Calculated properties

PtLi2 (P6/mmm, hexagonal) / GGA-PBE / average volume per atom: 13.6 Å³ per atom [experiment: volume = 13.46 Å³/atom (diffraction)]
AlTaO4 (Cmmm) / PET-OMAD-S (machine-learned potential) / average volume per atom: 10.3 Å³ per atom [experiment: AlTaO4 (C2/m): volume = 11.73 Å³/atom (diffraction)]
AlB2-type ZrB2, biaxially strained by -0.8% in the (11-20) plane / r2SCAN meta-GGA / average volume per atom: 10.1 Å³ per atom [experiment: unstrained ZrB2 (P6/mmm): volume = 10.18 Å³/atom (diffraction)]
CuKTe2 (P4/nmm, tetragonal) / r²SCAN+rVV10 / average volume per atom: 28.7 Å³ per atom
ScCu5S4 (Pm, monoclinic) / r2SCAN meta-GGA / average volume per atom: 16.1 Å³ per atom
Pb2BaS3 (Cmcm, orthorhombic) / r²SCAN+rVV10 / average volume per atom: 28.4 Å³ per atom
rock-salt YSe / GGA-PBE / average volume per atom: 24.0 Å³ per atom [experiment: volume = 23.19 Å³/atom (diffraction)]
NiPdGeSi (Pmn2_1, orthorhombic) / GGA-PBE / average volume per atom: 14.5 Å³ per atom